GFN1-xTB (tight binding) run on Ge₃Si₅ (Amm2, #38), -0.8% uniaxial strain along [010] (remark: without LO-TO splitting) finished: top zone-centre optical mode = 436 cm^-1
PBEsol run on MgLu₂TiO₆ (P4/mmm, #123) (remark: without LO-TO splitting) finished: top zone-centre optical mode = 850 cm^-1
PBEsol run on TaTiC₂ (R3̄m, #166) (remark: without LO-TO splitting) finished: top zone-centre optical mode = 727 cm^-1
GFN1-xTB (tight binding) run on B1 InN (remark: without LO-TO splitting) finished: top zone-centre optical mode = 255 cm^-1; vs measured: InN (F-43m): highest zone-centre phonon = 457 cm⁻¹ (film, Raman scattering)
PBEsol run on HfWVC₃ (P3m1, #156) (remark: without LO-TO splitting) finished: top zone-centre optical mode = 667 cm^-1
LDA run on InTe (I4/mcm, #140), +2% biaxial strain in the (001) plane (remark: without LO-TO splitting) finished: top zone-centre optical mode = 189 cm^-1
r2SCAN+rVV10 run on Tl₂ZnBr₄ (Pnma, #62) (remark: without LO-TO splitting) finished: top zone-centre optical mode = 237 cm^-1
PBEsol run on B6P (R-3m) (remark: without LO-TO splitting) finished: top zone-centre optical mode = 1057 cm^-1
EDIP (force field) run on 2H-SiC (P63mc), -2.25% biaxial strain in the (10-10) plane, other dimensions held (remark: without LO-TO splitting) finished: top zone-centre optical mode = 1117 cm^-1; vs measured: unstrained SiC (3-layer polytype, F-43m): highest zone-centre phonon = 795 cm⁻¹ (Raman)
PET-MAD-S 1.6 (machine-learned potential) run on CaSnN₂ (R3̄m, #166) (remark: without LO-TO splitting) finished: top zone-centre optical mode = 822 cm^-1
PBEsol run on B2 NiAl (remark: without LO-TO splitting) finished: top zone-centre optical mode = 303 cm^-1
r2SCAN+rVV10 run on Sc(IO₃)₃ (R3̄, #148) (remark: without LO-TO splitting) finished: top zone-centre optical mode = 860 cm^-1
r2SCAN run on B1 TaC, -1.6% biaxial strain in the (001) plane (remark: without LO-TO splitting) finished: top zone-centre optical mode = 596 cm^-1
r2SCAN run on NaCl-type YSe (remark: without LO-TO splitting) finished: top zone-centre optical mode = 207 cm^-1
PBEsol run on WTaAl₂ (P4/mmm, #123) (remark: without LO-TO splitting) finished: top zone-centre optical mode = 327 cm^-1
r2SCAN run on KNO (C2/m, #12) (remark: without LO-TO splitting) finished: top zone-centre optical mode = 1359 cm^-1